C11, by material and method

Tl2Cd2(SO4)3 (P213). Calculations give 76.4 GPa with SCAN, 66.4 GPa with rVV10, 71.5 GPa with r2SCAN+rVV10, 62.7 GPa with optB88-vdW, 64.7 GPa with r2SCAN+D4, 65.4 GPa with optB86b-vdW and 63.8 GPa with vdW-DF-cx. Measurements give 78 GPa (I (cubic), single crystal, Brillouin scattering).

t-Te. Calculations give 20.76 GPa with r²SCAN, 59.63 GPa with LDA, 53.89 GPa with PBEsol, 28.91 GPa with PBE, 22.61 GPa with PET-MAD-S 1.6 (machine-learned potential), 57.46 GPa with PBE+D3(BJ), 46.97 GPa with AM05 and 32.22 GPa with PET-OMat-S (machine-learned potential). Experiment gives 32.7 GPa (single crystal, 295 K, sound velocity), 32.57 GPa (trigonal, single crystal, 298 K) and 32.8 GPa (trigonal, adiabatic).

L12 FeNi3. Calculations give 313.9 GPa with PBEsol, 274 GPa with rVV10, 349 GPa with LDA, 280 GPa with HSE06+D3, 202.1 GPa with EAM (force field), 254 GPa with HSE06, 275.8 GPa with PBE and 296 GPa with r²SCAN. Experiment gives 246 GPa (298 K) and 250.8 GPa (rectangular parallelepiped resonance).

η-MgZn2. Calculations give 136 GPa with r²SCAN. Measurements give 107.3 GPa (single crystal, single-crystal measurement) and 107.2 GPa.

zinc-blende GaP (F-43m). Calculations give 122.8 GPa with PET-MAD-S 1.6 (machine-learned potential), 125 GPa with PBE, 134.4 GPa with PBEsol, 143 GPa with PBE0, 120 GPa with revPBE, 141 GPa with HSE06, 142.8 GPa with LDA and 126 GPa with PET-MAD-S 1.6+D3(BJ) (machine-learned potential). In the lab it is 140.5 GPa (298 K) and 141.2 GPa (zincblende, single crystal, 300 K, n-type, 1-8e16 cm-3).

cubic BP. Calculations give 339.7 GPa with PBE, 361 GPa with r²SCAN, 368 GPa with r2SCANh, 346.1 GPa with PBEsol, 357.1 GPa with LDA, 368 GPa with PBE0, 371 GPa with HSEsol and 366 GPa with HSE06. Experiment gives 315 GPa (cubic, single crystal, 298 K) and 354 GPa (single crystal, picosecond interferometry at room temperature).

B2 YZn (Pm-3m). Calculations give 83.12 GPa with PET-OMAD-S (machine-learned potential), 101 GPa with r²SCAN, 95.75 GPa with PBEsol, 100.1 GPa with PET-MAD-S 1.6 (machine-learned potential), 102.5 GPa with LDA, 83.08 GPa with MACE-MPA-0 (machine-learned potential), 89.88 GPa with PBE and 88.37 GPa with PET-OMat-S (machine-learned potential). Experiment gives 99.7 GPa (single crystal, single-crystal measurement) and 94 GPa.